- AgCl (Fm-3m, 8 atoms per cell, 298 K): unit cell volume (measured) 170.9 Å³, or 21.36 Å³ per atom
- V2Cu2O7 (Fdd2, Z = 8, diffraction): unit cell volume (measured) 1115 Å³, or 12.67 Å³ per atom
- LiTl (CsCl type, Pm-3m, 2 atoms per cell, 298 K): unit cell volume (measured) 40.35 Å³, or 20.18 Å³ per atom
- Mg2SiO4 (spinel, Fd-3m, 56 atoms per cell): unit cell volume (measured) 528.5 Å³, or 9.44 Å³ per atom
- H6C3S2N (C2/m, 48 atoms per cell, 298 K, diffraction): unit cell volume (measured) 565.5 Å³, or 11.78 Å³ per atom
- TiO2 (Pnma, Z = 4, diffraction): unit cell volume (measured) 137.2 Å³, or 11.43 Å³ per atom
- CoO (Fm-3m, 8 atoms per cell): unit cell volume (measured) 77.36 Å³, or 9.67 Å³ per atom
- CaMgC2O6 (R-3, hexagonal axes, 30 atoms per cell, 297 K, diffraction): unit cell volume (measured) 320.2 Å³, or 10.67 Å³ per atom
- PbClF (P4/nmm, 6 atoms per cell, diffraction): unit cell volume (measured) 122.4 Å³, or 20.40 Å³ per atom
- CuHgSBr (Pmma, Z = 4, diffraction): unit cell volume (measured) 380.4 Å³, or 23.77 Å³ per atom
- Ca (Fm-3m, 4 atoms per cell): unit cell volume (measured) 174.7 Å³, or 43.67 Å³ per atom
- Sr2MgWO6 (I4/m, Z = 2, powder X-ray diffraction): unit cell volume (measured) 247.8 Å³, or 12.39 Å³ per atom
- InLiTe2 (chalcopyrite, I-42d, 16 atoms per cell): unit cell volume (measured) 510 Å³, or 31.88 Å³ per atom
- Ba4Ge3S9Cl2 (P63, Z = 2, 293 K, diffraction): unit cell volume (measured) 1007 Å³, or 27.96 Å³ per atom
- ZrGe2 (Cmcm, 12 atoms per cell, diffraction): unit cell volume (measured) 213.4 Å³, or 17.78 Å³ per atom
- CdPtF6 (R-3, hexagonal axes, Z = 3, diffraction): unit cell volume (measured) 331.7 Å³, or 13.82 Å³ per atom